Values from experiment

| formula | unit cell volume, experimental |
|---|---|
| ErMg2 (P63/mmc, Z = 4, diffraction) | 302.4 Å³, or 25.20 Å³ per atom |
| Cr2SiO4 (Fddd, 56 atoms per cell, diffraction) | 610 Å³, or 10.89 Å³ per atom |